Crystal; Symmetry; System; Functional; Remark; Result; experimental value
monoclinic CsMo2O3(PO4)2; P2_1/c; -; r2SCAN+U; -; "oxygen 2p occupation number per atom 4.9; mean energy of the filled oxygen 2p states measured from the valence band edge -3.80 eV"; -
tetragonal TiMoC (titanium molybdenum carbide); I4_1md; (110)-oriented surface, film thickness 7.5 Å; BEEF-vdW; -; computed band-gap energy 0.00 eV; -
trigonal NbV2Se2S4; P3m1; -; r2SCAN+rVV10; -; volume per atom 19.9 Å^3/atom; -
orthorhombic HgPbTeSe; Pmm2; -; GGA-PBEsol; -; volume per atom 36.8 Å^3/atom; -
wurtzite CdSe; -; substitutional zirconium impurity at the cadmium site (ZrCd); DD-RSH-CAM; further charges may be stable; "no-phonon line energy for hole trapping by the defect in charge state +1 1.75 eV; Franck–Condon shift for hole capture at charge +1 0.37 eV; avg. phonon energy (h⁺ capture at q = +1) 24 meV; lower bound on the electron–phonon coupling strength (Huang–Rhys S) for hole capture at defect charge +1 15.3; classical hole capture barrier from the configuration coordinate diagram (initial charge +1) 1.27 eV; PL band maximum ħω_max for radiative capture of a VBM hole in charge state +1 1.38 eV"; -
cubic Ca-Mg compound CaMg3; Fm-3m; -; r²SCAN; -; Ca 3d contribution to N(EF) in states per eV per Ca atom 0.83; -
monolayer SnSe on Ru(10-10); -; -; r2SCAN+rVV10; the sheet didn't stay whole; "unrelaxed work of adhesion 2.793 J m⁻²; sheet-to-surface distance 1.658 Å; WF of the contact 4.872 eV; change in vacuum level upon adsorption of the 2D material -0.978 eV"; -
orthorhombic Mg2Zn3SSe4; Imm2; -; PET-OMat-S (machine-learned potential); -; incompressibility 53 GPa; -
HfPdPtCu; I-4m2; -; r²SCAN; -; "elastic shear modulus 75.8 GPa; Young's modulus of elasticity 202 GPa; Poisson's ratio σ 0.33; density 14.7 g/cc; K 198 GPa; A^U 0.88"; -
GaAs (gallium arsenide); -; -; r2SCANh; -; "computed minimum direct band gap 1.49 eV; computed SOC-corrected band gap 1.38 eV; density 5.31 g/cc; energy relative to competing phases -482 meV/atom"; band gap = 1.43 eV (bulk), band gap = 1.42 eV (cubic, direct), density = 5.32 g/cm³ (zincblende, 300 K)
monoclinic Cs3TiCl6 (cesium titanium chloride); C2/c; (100)-oriented surface, terminated by a half layer of TiCl2 over Cl, from the bulk band edges; r2SCAN+U+rVV10; -; CBM depth below vacuum 3.21 eV; -
monoclinic SrCaAuO2Cl; P2/m; -; SevenNet-l3i5 (machine-learned potential); -; volume per atom 21.1 Å^3/atom; -
cubic MgS(100) covered by trigonal Ti3O(10-11), fit 2; -; -; r2SCAN+rVV10; this method failed a lab check: work of separation; separation work 1.54 J m⁻²; -
B33 HfPt; Cmcm; -; r²SCAN; -; formation enthalpy -1.24 eV/atom; formation enthalpy = -1.171 eV/atom (experimental value quoted from Gachon et al.)
rhombohedral NiMnTeS; R3m; 300 K; r2SCAN+rVV10; "metallic, and in good metals electrons carry most of the heat; the lattice part leaves out scattering by electrons, so may be too high"; "lattice thermal conductivity (kL) 3.5 W m⁻¹ K⁻¹; lattice thermal conductivity κ_pure of isotopically pure material 3.5 W m⁻¹ K⁻¹; lattice thermal conductivity of a polycrystal with 100 nm grains 2.3 W m⁻¹ K⁻¹; thermal diffusivity due to phonons 1.8 mm²/s; CV/V 1.88 MJ/(m³ K); Cv-weighted anharmonic phonon linewidth as % of frequency 2.6"; -
ZrFe3Co8Al4; P4/mmm; -; r²SCAN; -; volume per atom 11.9 Å^3/atom; -
Cu2HgSnSeS3; Cm; F on S's site, site 2a at 0.89 0 0.77; HSE; -; "donor level (+1/0) above Ev 0.62 eV; donor level (+1/0) below Ec 0.00 eV"; -
tetragonal In2Al2PAs3; P-4m2; +2% equibiaxial strain in (110); HSE12; -; "computed Eg^dir 1.704 eV; ΔE vs. the undeformed cell 6.328 meV/atom; mean in-plane stress (negative in compression) 2.009 GPa"; -
trigonal SrMgZnF6 (strontium magnesium zinc fluoride); P-31c; substitutional oxygen impurity at the fluorine site (OF); r2SCAN with HSE06 band edges; -; "donor level (+1/0) above Ev 1.37 eV; donor level (+1/0) below Ec 6.49 eV; acceptor level (0/-1) above Ev 3.95 eV; acceptor level (0/-1) below Ec 3.91 eV"; -
sapphire (Al2O3); -; substitutional zinc impurity at the aluminum site neighboring a substitutional chlorine impurity at the oxygen site (ZnAl–ClO); PBE0; -; "double donor level (+2/+1) above Ev 0.91 eV; donor level (+1/0) above Ev 1.17 eV"; -
chalcopyrite InAlAs2; I-42d; Si on Al's site, in the growth that favours it most; r2SCAN+rVV10 with HSE06 band edges; -; "E_f(q = +1, EF = E_VBM) -0.59 eV; E_f(q = 0, EF = E_VBM) 1.04 eV; E_f(q = -1, EF = E_VBM) 3.27 eV"; -
AgCrSnSe2S2; Imm2; at 600 K; r²SCAN; -; "force from third-order IFCs as % of that from second-order IFCs at classical thermal displacements 26; four-phonon percentage of the total scattering rate of heat-carrying phonons 19; percentage of lattice thermal conductivity from wave-like tunnelling 15"; -
FePd7; Fm-3m; neutral Fe vacancy, 32-atom cell; PBEsol+DMFT; -; "highest long-lived on-site d-electron moment in the paramagnetic (PM) phase 3.131 Bohr magnetons; largest instantaneous d-shell magnetic moment 3.217 Bohr magnetons"; -
marcasite-type RuTe2; -; -; r²SCAN; -; "second-order elastic constant C11 184 GPa; second-order elastic constant C12 58.3 GPa; second-order elastic constant C13 85.0 GPa; second-order elastic constant C22 257 GPa; second-order elastic constant C23 49.0 GPa; second-order elastic constant C33 209 GPa"; -
orthorhombic Sc2RhSi (scandium rhodium silicide); Amm2; -; r²SCAN; -; "scandium 3d occupation number per atom 1.8; barycentre of the filled part of the Sc 3d band referenced to the Fermi energy -1.91 eV; rhodium 4d occupation number per atom 8.4; barycentre of the filled part of the Rh 4d band referenced to the Fermi energy -2.59 eV; silicon 3p occupation number per atom 3.2; barycentre of the filled part of the Si 3p band referenced to the Fermi energy -2.77 eV"; -
monoclinic NiV2O6 (nickel vanadium oxide); C2/c; 600 K; r2SCAN+U; -; "force from third-order IFCs as % of that from second-order IFCs at classical thermal displacements 22; four-phonon percentage of the total scattering rate of heat-carrying phonons 38; percentage of lattice thermal conductivity from wave-like tunnelling 37"; -
Heusler Ru2FeSn; -; -; r²SCAN; -; D(EF) 0.47 per eV per atom; -
TiSi(010)/Si(110) interface with Mo substituted for Ti; -; areal density 1.59 × 10¹⁴ cm⁻²; r²SCAN; "the contact is strongly strained; an idealized interface; this method failed its lab check"; "ΔE (interstitial in Si bulk minus main interface site) 3.10 eV; energy at the Ti site in the second atomic layer of TiSi relative to the main interface site 0.00 eV; energy to move the dopant from the main interface site to the Ti site in the third atomic layer of TiSi 0.11 eV; E(Ti site, bulk TiSi) − E(main interface site) 0.29 eV"; -
monoclinic Sr2Co(SeO3)2Cl2; P2_1/c; -; r2SCAN+U shifted to the HSE06 gap; -; "direct absorption edge (α = 1 μm⁻¹) 5.10 eV; computed absorption threshold measured from the band-gap energy 0.29 eV; direct absorption edge (α = 10 μm⁻¹) 5.98 eV; direct absorption coefficient at 589 nm 0.00 per μm; theoretical maximum power conversion efficiency of a 0.5 μm thick solar cell from direct absorption 0.0 %"; -
orthorhombic Sr-Zn-Bi compound SrZn2Bi2; Fmmm; -; r2SCAN+rVV10; -; "real relative permittivity (n² − k²) at 633 nm 6.6; imaginary relative permittivity (2nk) at 633 nm 19"; -
rhombohedral La3Mn2Sb3O14; R-3m; -; HSE; -; computed band-gap energy 2.45 eV; -
tetragonal AlCrSnO6 (aluminum chromium tin oxide); P4_2nm; -; r2SCAN+U; -; D(EF) 0.061 per eV per atom; -